Computed values

With PBEsol, we obtain for PtZnGe (Pnma) (wavelength: 633, thickness: 10) a b* color value (+ yellow, − blue) of 21, a chroma in the L*a*b* color space of 21, a fraction of incident solar radiation absorbed by a flat surface of 27 %, a T_vis (daylight, 10 nm thick film) of 42 %, a bandwidth of hyperbolic dispersion of 0.00 eV and a reflectance difference between polarizations at 633 nm of 4 points.

Calculations on AuOCl (P21/c) with r²SCAN+D4 yield a ρ of 7.03 g/cm3 and a ΔE vs. competing phases of 53 meV/atom.

With r²SCAN, we obtain for monoclinic bismuth tantalate (BiTaO4) (C2/c) a ρ of 9.53 g/cm3 and a cohesive energy E_c of 5.99 eV atom⁻¹. When BiTaO4 (phase not stated) is measured, the density is 9.149 g/cm³ (from XRD lattice parameters).

With PBE, we obtain for MoPt2-type VPt2 (110) (t_film = 8.9 Å) a surface formation energy of 2.0 J m-2.

With r²SCAN, we obtain for orthorhombic Hf3TaB4 (Pmm2) an E_f of -0.8 eV atom⁻¹.

With PBE, we obtain for rhombohedral In3GaAlN5 (R3m) a unit-cell edge length a of 3.405 angstrom and a c of 42.12 angstrom.

Calculations on kappa-AlCo3C (Pm-3m) with PBE (remark: doubtful) yield a density of electronic states g(E) within roughly 0.2 eV on either side of the Fermi level of 0.523 states/eV per atom.

With RPBE, we obtain for monoclinic Sr2NbSnO6 (C2/m) a density of electronic states g(E) within roughly 0.2 eV on either side of the Fermi level of 0.183 states/eV per atom.

Calculations on a neutral vacant aluminum site (Va_Al) in cubic LiRhAl2 (Fm-3m) (vs. pure elements, 32 atoms/cell) with LAK (remark: doubtful: it includes the strain energy of another functional's geometry) yield a ΔE_f of 2.0 eV.

With PBE, we obtain for trigonal Y2InN3 (P-3m1) (remark: doubtful) an orientationally averaged effective hole mass (harmonic average) of 0.568 m₀.

With vdW-DF-cx, we obtain for half-Heusler ScNiSb (F-43m) (+0.75% biaxial strain in the (001) plane) an E(ε) − E(0) of 1.565 meV/atom and a mean biaxial stress (tension positive) of 1.756 GPa.

With r²SCAN, we obtain for hexagonal SrLuNi8B2 (P6/mmm) a ρ of 8.44 g/cm3, a ΔE vs. competing phases of 10 meV/atom, a cohesive energy E_c of 4.97 eV atom⁻¹ and a DOS at E_F of 0.38 per eV per atom.

With HSE06, we obtain for Lu2ThS4 (P2/m) an E_f of -2.1 eV atom⁻¹.

Calculations on TlCdCl3 (Pm-3m) with r²SCAN+rVV10 yield a shear modulus G of 16 GPa and a modulus of elasticity in tension of 43 GPa.

With r²SCAN, we obtain for ω-titanium (under 8 GPa) a density of electronic states g(E) within roughly 0.2 eV on either side of the Fermi level of 0.800 states/eV per atom, a Fermi velocity averaged over the Fermi surface of 2.350 10⁵ m/s, a Drude ħω_p (rms average over x, y and z) of 3.264 eV, a Drude ħω_p (ab-plane component) of 3.227 eV, a ħω_p,c of 3.336 eV and a direction-averaged ρλ of 14.55 10⁻¹⁶ Ω m². In the lab, Ti (P63/mmc) at ambient pressure shows a plasma energy of 2.52 eV (Drude fit by eye to infrared optical constants).

With PBE+D3(BJ), we obtain for a free-standing 2D crystal of hexagonal NbSeTe (P63mc) (3L) an energy of cleavage of 0.6 J m-2.

Calculations on cubic LuIn3 (Pm-3m) with r²SCAN yield an electron-phonon resistivity at 300 K of 12 μΩ·cm. Measurements on it find a resistivity of 13.6 μΩ cm (AuCu3 type, single crystal, 300 K, four-probe dc).

With PBE, we obtain for L12 scandium trialuminide ((001) in-plane biaxial strain of -1.5%) a theoretical VBM–CBM gap of 0.0 eV.

Calculations on tetragonal Zr2Ni (I4/mcm) with PBE yield a theoretical VBM–CBM gap of 0.0 eV. Experimentally, it has a band gap of 0 eV (a metal, no gap).

Calculations on orthorhombic CsSbO2 (Pbcm) with r²SCAN+rVV10 yield a magnetic moment of 0.0 Bohr magnetons per atom.

With r²SCAN, we obtain for trigonal RbSc(SO4)2 (P-3m1) a magnetic moment of 0.0 Bohr magnetons per atom.

With r²SCAN+rVV10, we obtain for monoclinic KLaPdO3 (C2/m) an E_f of -2.2 eV atom⁻¹.

Calculations on fcc iridium (Fm-3m) (under 5 GPa) with rev-vdW-DF2 yield a density of electronic states g(E) within roughly 0.2 eV on either side of the Fermi level of 0.925 states/eV per atom, a Fermi velocity averaged over the Fermi surface of 7.822 10⁵ m/s, a Drude ħω_p (rms average over x, y and z) of 10.61 eV and a direction-averaged ρλ of 3.688 10⁻¹⁶ Ω m². When Ir (Fm-3m) is measured, the product of resistivity and mean free path is 3.8 10⁻¹⁶ Ω m² (film, 295 K, by Fuchs' model, Fuchs-Sondheimer fit of resistivity against thickness).

Calculations on hexagonal lithium borohydride (P63mc) with HSE06 yield a theoretical smallest direct band-gap energy E_g,dir of 8.49 eV.